| Compound | Space group | observed | Functional | Result |
|---|---|---|---|---|
| CuGaTeS | Cc | - | Boltzmann equation in r2SCAN | off-diagonal fraction κ_OD/κ_L at 300 K (BTE, r2SCAN) 0.96 %; ratio of κ_L in the most conductive direction to that in the least conductive at 300 K (Boltzmann transport, r²SCAN) 1.27; lowest principal lattice thermal conductivity at 300 K from the phonon Boltzmann equation with r2SCAN force constants 7.06 W/mK; mean ratio of phonon line width to phonon frequency at 300 K (DFT-BTE, r2SCAN) 1.85 %; orientationally averaged κ_lat at 300 K from r2SCAN 8 W/mK |
| AsIn3S3 | Cm | - | Boltzmann equation in r2SCAN+rVV10 | off-diagonal fraction κ_OD/κ_L at 300 K (BTE, r2SCAN) 3.09 %; ratio of κ_L in the most conductive direction to that in the least conductive at 300 K (Boltzmann transport, r²SCAN) 2.92; lowest principal lattice thermal conductivity at 300 K from the phonon Boltzmann equation with r2SCAN force constants 1.27 W/mK; mean ratio of phonon line width to phonon frequency at 300 K (DFT-BTE, r2SCAN) 2.55 %; average lattice thermal conductivity at 300 K (r2SCAN+rVV10) 2.48 W/mK |
| jimboite (manganese orthoborate) | - | - | Boltzmann equation in r2SCAN | off-diagonal fraction κ_OD/κ_L at 300 K (BTE, r2SCAN) 12.89 %; mean ratio of phonon line width to phonon frequency at 300 K (DFT-BTE, r2SCAN) 3.29 % |
| open-framework silicon (Si24) | Cmcm | Si (diamond, Fd-3m): thermal conductivity = 1.5 W/(cm K), or 150 W/(m K) | Boltzmann equation in r2SCAN | off-diagonal fraction κ_OD/κ_L at 300 K (BTE, r2SCAN) 0.22 %; ratio of κ_L in the most conductive direction to that in the least conductive at 300 K (Boltzmann transport, r²SCAN) 2.62; lowest principal lattice thermal conductivity at 300 K from the phonon Boltzmann equation with r2SCAN force constants 35.55 W/mK; mean ratio of phonon line width to phonon frequency at 300 K (DFT-BTE, r2SCAN) 0.33 %; isotropic average of the lattice thermal conductivity tensor at 300 K (Boltzmann transport, r2SCAN meta-GGA) 65.00 W/mK; r2SCAN orientationally averaged lattice thermal conductivity κ_lat for 20 nm grains at 300 K 8.65 W/mK |
| ZnGaAlO4 | Imma | - | Boltzmann equation in r2SCAN | off-diagonal fraction κ_OD/κ_L at 300 K (BTE, r2SCAN) 1.86 %; ratio of κ_L in the most conductive direction to that in the least conductive at 300 K (Boltzmann transport, r²SCAN) 1.06; lowest principal lattice thermal conductivity at 300 K from the phonon Boltzmann equation with r2SCAN force constants 23.05 W/mK; mean ratio of phonon line width to phonon frequency at 300 K (DFT-BTE, r2SCAN) 1.22 %; isotropic average of the lattice thermal conductivity tensor at 300 K (Boltzmann transport, r2SCAN meta-GGA) 23.77 W/mK |
| AsPrTe | Pnma | - | Boltzmann equation in r2SCAN | off-diagonal fraction κ_OD/κ_L at 300 K (BTE, r2SCAN) 2.53 %; ratio of κ_L in the most conductive direction to that in the least conductive at 300 K (Boltzmann transport, r²SCAN) 1.91; lowest principal lattice thermal conductivity at 300 K from the phonon Boltzmann equation with r2SCAN force constants 3.33 W/mK; r2SCAN average phonon linewidth-to-frequency ratio at 300 K 0.9 %; orientationally averaged κ_lat at 300 K from r2SCAN 4.68 W/mK |
| As4Ga2GeHg | I-42m | - | Boltzmann equation in r2SCAN+rVV10 | off-diagonal fraction κ_OD/κ_L at 300 K (BTE, r2SCAN) 1.41 %; ratio of κ_L in the most conductive direction to that in the least conductive at 300 K (Boltzmann transport, r²SCAN) 1.13; lowest principal lattice thermal conductivity at 300 K from the phonon Boltzmann equation with r2SCAN force constants 5.34 W/mK; mean ratio of phonon line width to phonon frequency at 300 K (DFT-BTE, r2SCAN) 1.20 %; average lattice thermal conductivity at 300 K (r2SCAN+rVV10) 5.82 W/mK |
| thallium copper selenide (TlCuSe4) | P21/c | - | Boltzmann equation in r2SCAN+rVV10 | off-diagonal fraction κ_OD/κ_L at 300 K (BTE, r2SCAN) 31.00 %; ratio of κ_L in the most conductive direction to that in the least conductive at 300 K (Boltzmann transport, r²SCAN) 2.18; lowest principal lattice thermal conductivity at 300 K from the phonon Boltzmann equation with r2SCAN force constants 0.25 W/mK; mean ratio of phonon line width to phonon frequency at 300 K (DFT-BTE, r2SCAN) 5.00 %; average lattice thermal conductivity at 300 K (r2SCAN+rVV10) 0.36 W/mK |
| Ag2CdSSiTe3 | Cm | - | Boltzmann equation in r2SCAN | off-diagonal fraction κ_OD/κ_L at 300 K (BTE, r2SCAN) 13.20 %; κ_L,max/κ_L,min (r2SCAN, 300 K) 1.23; κ_lat along the lowest-conductivity axis (T = 300 K, r²SCAN) 0.66 W/mK; r2SCAN average phonon linewidth-to-frequency ratio at 300 K 5.8 %; isotropic average of the lattice thermal conductivity tensor at 300 K (Boltzmann transport, r2SCAN meta-GGA) 0.74 W/mK |
| As2PSr | C2/m | - | Boltzmann equation in r2SCAN+rVV10 | off-diagonal fraction κ_OD/κ_L at 300 K (BTE, r2SCAN) 3.00 %; mean ratio of phonon line width to phonon frequency at 300 K (DFT-BTE, r2SCAN) 1.60 % |
| barium strontium oxide (BaSr3O4) | Pm-3m | - | Boltzmann equation in r2SCAN | off-diagonal fraction κ_OD/κ_L at 300 K (BTE, r2SCAN) 8.00 %; ratio of κ_L in the most conductive direction to that in the least conductive at 300 K (Boltzmann transport, r²SCAN) 1.00; lowest principal lattice thermal conductivity at 300 K from the phonon Boltzmann equation with r2SCAN force constants 4.01 W/mK; mean ratio of phonon line width to phonon frequency at 300 K (DFT-BTE, r2SCAN) 5.70 %; orientationally averaged κ_lat at 300 K from r2SCAN 4.01 W/mK |
| Y5Ru2O12 | C2/m | - | Boltzmann equation in r2SCAN | off-diagonal fraction κ_OD/κ_L at 300 K (BTE, r2SCAN) 4.55 %; mean ratio of phonon line width to phonon frequency at 300 K (DFT-BTE, r2SCAN) 1.38 % |
| hafnium germanate | I41/a | - | Boltzmann equation in r2SCAN+rVV10 | off-diagonal fraction κ_OD/κ_L at 300 K (BTE, r2SCAN) 3.00 %; ratio of κ_L in the most conductive direction to that in the least conductive at 300 K (Boltzmann transport, r²SCAN) 1.38; lowest principal lattice thermal conductivity at 300 K from the phonon Boltzmann equation with r2SCAN force constants 10.55 W/mK; mean ratio of phonon line width to phonon frequency at 300 K (DFT-BTE, r2SCAN) 1.00 %; isotropic average of the lattice thermal conductivity tensor at 300 K (Boltzmann transport, r2SCAN meta-GGA) 13.24 W/mK |
| CaSc2Te4 | P2/m | - | Boltzmann equation in r2SCAN | off-diagonal fraction κ_OD/κ_L at 300 K (BTE, r2SCAN) 3.60 %; ratio of κ_L in the most conductive direction to that in the least conductive at 300 K (Boltzmann transport, r²SCAN) 2.19; κ_lat along the lowest-conductivity axis (T = 300 K, r²SCAN) 2.23 W/mK; mean ratio of phonon line width to phonon frequency at 300 K (DFT-BTE, r2SCAN) 1.94 %; isotropic average of the lattice thermal conductivity tensor at 300 K (Boltzmann transport, r2SCAN meta-GGA) 3.78 W/mK |
| trigonal yttrium oxyfluoride | - | - | Boltzmann equation in r2SCAN | off-diagonal fraction κ_OD/κ_L at 300 K (BTE, r2SCAN) 4.97 %; ratio of κ_L in the most conductive direction to that in the least conductive at 300 K (Boltzmann transport, r²SCAN) 1.45; lowest principal lattice thermal conductivity at 300 K from the phonon Boltzmann equation with r2SCAN force constants 5.85 W/mK; mean ratio of phonon line width to phonon frequency at 300 K (DFT-BTE, r2SCAN) 2.59 %; orientationally averaged κ_lat at 300 K from r2SCAN 7.59 W/mK |
| hexagonal gallium telluride | P63/mmc | GaTe (C2/m): thermal conductivity = 8 W/(m K) (single crystal, 300 K, laser flash) | Boltzmann equation in r2SCAN+rVV10 | off-diagonal fraction κ_OD/κ_L at 300 K (BTE, r2SCAN) 0.00 %; ratio of κ_L in the most conductive direction to that in the least conductive at 300 K (Boltzmann transport, r²SCAN) 10.00; lowest principal lattice thermal conductivity at 300 K from the phonon Boltzmann equation with r2SCAN force constants 1.80 W/mK; mean ratio of phonon line width to phonon frequency at 300 K (DFT-BTE, r2SCAN) 0.60 %; isotropic average of the lattice thermal conductivity tensor at 300 K (Boltzmann transport, r2SCAN meta-GGA) 12.57 W/mK |
| indium aluminum nitride (In2AlN3) | Cmc21 | - | Boltzmann equation in r2SCAN | off-diagonal fraction κ_OD/κ_L at 300 K (BTE, r2SCAN) 0.00 %; ratio of κ_L in the most conductive direction to that in the least conductive at 300 K (Boltzmann transport, r²SCAN) 1.17; lowest principal lattice thermal conductivity at 300 K from the phonon Boltzmann equation with r2SCAN force constants 44.94 W/mK; r2SCAN average phonon linewidth-to-frequency ratio at 300 K 0.4 %; orientationally averaged κ_lat at 300 K from r2SCAN 49.53 W/mK |
| As3PSn2Zn2 | C2 | ZnSnP0.5As1.5 (alloy, I-42d): thermal conductivity = 2.8 W/(m K) (300 K, flash thermal diffusivity) | Boltzmann equation in r2SCAN+rVV10 | off-diagonal fraction κ_OD/κ_L at 300 K (BTE, r2SCAN) 0.54 %; ratio of κ_L in the most conductive direction to that in the least conductive at 300 K (Boltzmann transport, r²SCAN) 1.11; lowest principal lattice thermal conductivity at 300 K from the phonon Boltzmann equation with r2SCAN force constants 17.53 W/mK; mean ratio of phonon line width to phonon frequency at 300 K (DFT-BTE, r2SCAN) 1.05 %; isotropic average of the lattice thermal conductivity tensor at 300 K (Boltzmann transport, r2SCAN meta-GGA) 18.55 W/mK |
| Zr3GeO8 | I-42m | - | Boltzmann equation in r2SCAN | off-diagonal fraction κ_OD/κ_L at 300 K (BTE, r2SCAN) 11.00 %; ratio of κ_L in the most conductive direction to that in the least conductive at 300 K (Boltzmann transport, r²SCAN) 1.27; lowest principal lattice thermal conductivity at 300 K from the phonon Boltzmann equation with r2SCAN force constants 3.82 W/mK; mean ratio of phonon line width to phonon frequency at 300 K (DFT-BTE, r2SCAN) 2.32 %; orientationally averaged κ_lat at 300 K from r2SCAN 4.52 W/mK |
| lithium neodymium chloride (LiNdCl4) | I41/a | - | Boltzmann equation in r2SCAN+rVV10 | off-diagonal fraction κ_OD/κ_L at 300 K (BTE, r2SCAN) 14.00 %; r2SCAN+rVV10 anisotropy ratio (max/min) of the lattice thermal conductivity at 300 K 1.24; lattice thermal conductivity along the least conductive direction at 300 K (dispersion-corrected r2SCAN) 1.52 W/mK; mean relative phonon linewidth at 300 K (dispersion-corrected r2SCAN) 3.8 %; isotropic average of the lattice thermal conductivity tensor at 300 K (Boltzmann transport, r2SCAN meta-GGA) 1.64 W/mK |
| AlCdSbSe | R3m | - | Boltzmann equation in r2SCAN+rVV10 | off-diagonal fraction κ_OD/κ_L at 300 K (BTE, r2SCAN) 0.64 %; ratio of κ_L in the most conductive direction to that in the least conductive at 300 K (Boltzmann transport, r²SCAN) 1.22; lowest principal lattice thermal conductivity at 300 K from the phonon Boltzmann equation with r2SCAN force constants 7.62 W/mK; mean ratio of phonon line width to phonon frequency at 300 K (DFT-BTE, r2SCAN) 1.06 %; isotropic average of the lattice thermal conductivity tensor at 300 K (Boltzmann transport, r2SCAN meta-GGA) 8.75 W/mK |
| Cu2SiO3 | Cmc21 | - | Boltzmann equation in r2SCAN | off-diagonal fraction κ_OD/κ_L at 300 K (BTE, r2SCAN) 9.52 %; ratio of κ_L in the most conductive direction to that in the least conductive at 300 K (Boltzmann transport, r²SCAN) 1.67; lowest principal lattice thermal conductivity at 300 K from the phonon Boltzmann equation with r2SCAN force constants 2.83 W/mK; r2SCAN average phonon linewidth-to-frequency ratio at 300 K 2.8 %; isotropic average of the lattice thermal conductivity tensor at 300 K (Boltzmann transport, r2SCAN meta-GGA) 3.72 W/mK |
| Ba2CsO8TlV2 | P21 | - | Boltzmann equation in r2SCAN | off-diagonal fraction κ_OD/κ_L at 300 K (BTE, r2SCAN) 49.28 %; ratio of κ_L in the most conductive direction to that in the least conductive at 300 K (Boltzmann transport, r²SCAN) 1.25; lowest principal lattice thermal conductivity at 300 K from the phonon Boltzmann equation with r2SCAN force constants 0.47 W/mK; mean ratio of phonon line width to phonon frequency at 300 K (DFT-BTE, r2SCAN) 6.22 %; orientationally averaged κ_lat at 300 K from r2SCAN 0.54 W/mK |
| InPSZn | R3m | - | Boltzmann equation in r2SCAN | off-diagonal fraction κ_OD/κ_L at 300 K (BTE, r2SCAN) 0.55 %; ratio of κ_L in the most conductive direction to that in the least conductive at 300 K (Boltzmann transport, r²SCAN) 1.22; lowest principal lattice thermal conductivity at 300 K from the phonon Boltzmann equation with r2SCAN force constants 12.29 W/mK; mean ratio of phonon line width to phonon frequency at 300 K (DFT-BTE, r2SCAN) 2.02 %; orientationally averaged κ_lat at 300 K from r2SCAN 13.2 W/mK |